Simulation summary

1. indium(I) chloride (space group P4/nmm, #129): r2SCAN+rVV10 magnetic moment per atom 0.0 μB per atom
2. CoMnRhSc (space group F-43m, #216): DFT-r2SCAN maximum local magnetic moment 3.65 μB, μ_0M_s 0.92 T, modulus of the electron spin polarization P(EF) 30 %, ferromagnetic stabilization energy relative to the lowest competing magnetic order 62 meV per magnetic atom
3. Ca4Mg7N8 (space group P3m1): DFT-r2SCAN volume 13 A^3/atom
4. Cl6TcV (space group R3, #146): r2SCAN+U ρ 3.08 g cm⁻³, decomposition energy (negative if stable) -41 meV/atom
5. zinc-blende mercury telluride: PET-OMAD-S (machine-learned potential) Hill-averaged shear modulus GH 8.73 GPa, Hill-averaged Young's modulus 24.31 GPa, elastic stiffness coefficient c11 42.52 GPa, elastic stiffness coefficient c12 34.89 GPa, elastic stiffness coefficient c44 15.05 GPa, highest Γ-point phonon frequency of the simulation cell 130.6 cm^-1 [observed: shear modulus 14.7 GPa, Young's modulus 39.4 GPa (290 K, Hill average from single-crystal stiffnesses), C11 54.8 GPa (zincblende, 290 K), C12 38.1 GPa (zincblende, 290 K), C44 20.4 GPa (single crystal, 290 K)]
6. CaMn2O2S2Sr (space group P3m1, #156): DFT-r2SCAN E(trial's own order) − E(lowest order found, collinear or not) 14.4 meV per magnetic atom, energy gain of noncollinear order at fixed geometry 13.4 meV per magnetic atom, spin-spin angle θij of the nearest noncollinear pair 120 deg, energy lowering from the most stable collinear to a non-collinear spin structure 12.0 meV per magnetic atom, stabilisation energy of non-coplanar magnetic order with respect to the lowest-energy planar or collinear order 0.0 meV per magnetic atom, EFM − E_min (minimum over collinear and non-collinear orders) 126 meV per magnetic atom
7. zinc-blende beryllium polonide(110) surface (space group F-43m, #216): DFT-r2SCAN surface formation energy 0.3 J m-2
8. α-titanium, (0001) in-plane biaxial strain of +0.8%: DFT-PBEsol lowest q = 0 optical phonon frequency ν_opt (minus sign if imaginary) 130.5 cm^-1